[r2SCAN+D4] SiO2 [P6322]: theoretical band gap E_g = 6.19 eV [experimental value: SiO2 (amorphous): band gap 8.9 eV (approximate)]
[r2SCAN meta-GGA] Mo6W3Nb [No. 11], (010) surface plane, 4.4 Å film: theoretical band gap E_g = 0.00 eV
[HSE06 hybrid DFT] Lu2I2Cl [No. 12]: theoretical band gap E_g = 0.98 eV
[HSE06 hybrid DFT] PtPdAgNa3Se4 [No. 31]: theoretical band gap E_g = 1.19 eV
[r2SCAN meta-GGA] Er3Pd20P6 [Fm-3m] (remark: 4f levels left out): theoretical band gap E_g = 0.00 eV
[HSE06 hybrid DFT] half-Heusler ZnLiAs [No. 216]: theoretical band gap E_g = 1.59 eV [experimental value: band gap 1.51 eV (300 K, optical absorption edge)]
[DFT (PBEsol)] LiTiPtGa [F-43m], on the lattice of LiZrPtGa: theoretical band gap E_g = 1.01 eV
[HSE06 hybrid DFT] LuCaNaH6 [No. 174], +1.6% biaxial strain in the (11-20) plane: theoretical band gap E_g = 4.15 eV
[r2SCAN meta-GGA] Sn2Rh2Sr [No. 69]: theoretical band gap E_g = 0.00 eV
[HSE06 hybrid DFT] ZrS2.25Te0.75 [No. 11], configurationally random alloy: theoretical band gap E_g = 1.18 eV
[HSE06 hybrid DFT] NaCdAs7O18 [R3m]: theoretical band gap E_g = 4.53 eV
[HSE06 hybrid DFT] Ti2BaO5 [No. 12]: theoretical band gap E_g = 3.38 eV [experimental value: Ti2BaO5 (C2): optical gap 3.4 eV (roughly, at an unstated temperature, from the optical absorption edge, on a single crystal)]
[r2SCAN meta-GGA] SnGa2MgN4 [No. 31]: theoretical band gap E_g = 1.79 eV
[r2SCAN meta-GGA] Ti2ZrHfN4 [No. 99], (110) surface plane, 6.6 Å film: theoretical band gap E_g = 0.00 eV
[HSE06 hybrid DFT] W7BaO9 [No. 123], on the lattice of BaNb7O9: theoretical band gap E_g = 0.00 eV
[N12] Re6V2Ta3Si [No. 65]: theoretical band gap E_g = 0.00 eV
[HSE06 hybrid DFT] AlAgO2 [No. 33], +0.5% biaxial strain in the (001) plane: theoretical band gap E_g = 2.39 eV [experimental value: unstrained AlAgO2 (Pna21): band gap 2.83 eV]
[r2SCAN+SOC] ZrScN [No. 187], +0.75% biaxial strain in the (11-20) plane: theoretical band gap E_g = 0.00 eV
[sX-LDA] Ga5PAs3Sb [No. 44]: theoretical band gap E_g = 0.78 eV
[HSE06 hybrid DFT] Pd2MnTe3 [No. 12]: theoretical band gap E_g = 0.00 eV
[HSE06 hybrid DFT] Zn2GaAl2 [P2/m]: theoretical band gap E_g = 0.00 eV
[DFT (PBEsol)] TaTi3C2N2 [P3m1]: theoretical band gap E_g = 0.00 eV
[r2SCANh] Cs4Na2PAs [P-6m2]: theoretical band gap E_g = 1.09 eV
[evGW0] LaBN2 [No. 167]: theoretical band gap E_g = 3.67 eV